non-crystalline Ge–Sb–Se (44 at.% Ge, 24 at.% Sb and 32 at.% Se) by r2SCAN+rVV10 (remark: a learned potential made the glass) → harmonic heat capacity (500 K) 0.284 J/(g K), harmonic heat capacity (600 K) 0.285 J/(g K)
La6P3SSe2 [C2/m] by r2SCAN+rVV10 → shear modulus 44.6 GPa, Young's modulus 113 GPa, Poisson ratio 0.26, density 5.63 g/cm³, hydrostatic bulk modulus 78.4 GPa, universal anisotropy index 1.3
ordered Sn0.25Ge0.75O2 [C2/m], Ge-site vanadium (site 2 of 2), 1 in 9 by EV93 → net spin moment of the cell 0.995 μB, largest spin moment on one atom 0.989 μB
ClGaHgS [P3m1] by r2SCAN+rVV10 → formation energy -0.76 eV/atom
In5La (103) [Immm] by r2SCAN → surface energy 0.56 J/m2
CaCo2Si2N [I4/mmm] by LDA → volume 13.1 Å³/atom
AgInMn2Te4 [I-42m] by r2SCAN+rVV10 → density 5.46 g/cm³, energy above competing phases 14 meV/atom, cohesive energy 3.28 eV/atom
Br4CaMg [C2/m] by r2SCAN+rVV10 → mean Bader charge (Ca) 1.55 e, mean Bader charge (Mg) 1.72 e, mean Bader charge (Br) -0.82 e
ordered LuMo0.5W0.5N3 [R3] by PBEsol (remark: doubtful: two programs disagree under PBEsol) → extinction coefficient at 589 nm 1.754
In2N4ZnZr [Pm] by HISS → calculated smallest direct gap 2.433 eV, hole mass (harmonic mean over directions) 0.557 m_e
As2CaO8Zn2 [P-1] by r2SCAN shifted to the HSE06 gap → onset of direct absorption at 1 per μm 5.29 eV, calculated onset above band gap 0.35 eV, onset of direct absorption at 10 per μm 5.95 eV, direct absorption at 589 nm 0.00 per μm, efficiency of an ideal solar cell 0.5 μm thick by direct absorption 0.0 %
HfMo4Sc [F-43m] by r2SCAN → volume 18.0 Å³/atom
ClF3Sr2 [P-3m1] by r2SCAN → energy above hull 63 meV/atom, cohesive energy 5.12 eV/atom, density 4.24 g/cm³
Co2GaTi2 [Immm] by r2SCAN → interband ε2 (0.5 eV) 47, interband ε2 (0.75 eV) 41, interband ε2 (1 eV) 33, interband ε2 (1.25 eV) 27, interband ε2 (1.5 eV) 23, interband ε2 (2 eV) 31
AlF9In2 [P321] by r2SCAN → formation energy -3.13 eV/atom
C4TaWZr2 [P2/m] by OFR2 → formation energy -0.74 eV/atom
ClMoO4Pr [P2_1/c] by r2SCAN → hole mass (along b) 0.93 m_e, hole mass (along c) 1.9 m_e
AsCdGeSb [Cc], +2% biaxial strain in the (100) plane by r2SCAN → lowest optical phonon at the zone centre (negative if imaginary) 42.97 cm⁻¹
Rb2TeI6 [Fm-3m] by HSE06 → calculated band gap 1.96 eV [lab value: Rb2TeI6 (P4/mnc): optical gap = 1.46 eV (300 K, diffuse reflectance)]
Lu2Ir3Al [P63/mmc] by r2SCAN → bulk modulus 186 GPa
F6Hg3O2Si [P-3m1] by r2SCAN+rVV10 → formation energy -2.07 eV/atom
Nb3Zn2N [P4132] by r2SCAN → states at the Fermi level 0.20 per eV per atom
AgGeSbO5 [C2/c], holes by HSE06 + SOC (remark: The holes are so heavy that they may hop rather than move in bands, which the calculation assumes) → Seebeck coefficient at 600 K (doping 1e+18 per cm³) 830 μV/K, Seebeck coefficient at 600 K (doping 1e+19 per cm³) 632 μV/K, Seebeck coefficient at 600 K (doping 1e+20 per cm³) 434 μV/K, Seebeck coefficient at 600 K (doping 1e+21 per cm³) 241 μV/K
BCo2 [I4/mcm] by r2SCAN → magnetic moment 0.89 μB/atom [lab value: saturation moment per atom = 0.507 μB (printed per 3d atom)]